Computed values

compound	space group	system	expt.	method	remark	calculated E_gap [eV]
NaCa2AcO4	I4/mmm	-	-	r2SCAN meta-GGA	-	3.37
BaRhOF4	Pbcm	-	-	HSE06 hybrid DFT	-	0.77
Sr2Pt3ZnGe4	P-4m2	-	-	HSE12	-	0.00
RbLiWO4	I-4	-	-	HSE06 hybrid DFT	-	6.37
RbBeRhSe3	Cmcm	-	-	HSE06 hybrid DFT	-	1.01
CaMg2AsSb (11-20) surface	P3m1	11.2 Å thick	-	HSE06 hybrid DFT	-	1.57
ZrPt6Cu	P4/mmm	under an applied pressure of 16 GPa	-	HSE06 hybrid DFT	-	0.00
MoRuP	Pnma	-	band gap = 0 eV (a metal, no gap)	r2SCAN meta-GGA	-	0.00
antimony oxychloride (SbOCl)	P21/c	-	-	HSE06 hybrid DFT	-	4.22
BaFePu2N4	Cmcm	-	-	HSE06 hybrid DFT	-	0.00
CrB4O6N	F-43m	-	-	r²SCANh	-	4.37
TiOsIrIn	F-43m	-	-	HSE06 hybrid DFT	doubtful	0.43
RbBePuSe3	P21/m	-	-	HSE06 hybrid DFT	-	2.11
Cs2Sn2Te5	C2/c	-	-	HSE06 hybrid DFT	-	1.65
Mg3Be3Se4Te2	P3m1	-	-	r²SCAN+SOC	-	1.56
Ni3ZnAl2 (110) surface	P4/mmm	6.1 Å thick	-	DFT-LDA	-	0.00
YCr2Fe10	Immm	-	-	r2SCAN meta-GGA	-	0.00
boron nitride (BN)	Fmm2	-	BN (hexagonal, P63/mmc): band gap = 5.97 eV (single crystal)	HSE06 hybrid DFT	-	4.68
Be4WO7	F-43m	-	-	HSE06 hybrid DFT	-	4.06
rhombohedral barium bismuthate	-	ε_[0001] = -2%, uniaxial	-	SCAN+rVV10	-	0.31
BaPdTe	P-6m2	-	-	rev-vdW-DF2	-	0.00
YGeTe3	P-31c	-	-	HSE06 hybrid DFT	-	1.46
Sn2GeZnSe4	Pm	-	-	GAM	-	0.35
Mg(SCN)2·4H2O	P21/c	-	-	r²SCAN+rVV10	-	4.59
As2Se5	C2/m	-	-	TM	-	0.00
Na3Dy2HoS6	C2/m	-	-	r2SCAN meta-GGA	4f levels left out	2.67
HgTcO4F	C2/m	-	-	r²SCAN+rVV10	-	2.68
C14H18N2O4S	P-1	-	-	HSE06 hybrid DFT	-	3.99
MgCd2IrO6	P21/c	-	-	HSE06 hybrid DFT	-	1.25
RuInSi2P5	P1	-	-	DD-r²SCANH with spin-orbit coupling	-	1.51
Li2SrCu2P2	R-3m	-	-	HSE06 hybrid DFT	-	0.00
CrV2Te4	Cm	-	-	HSE06 hybrid DFT	-	0.00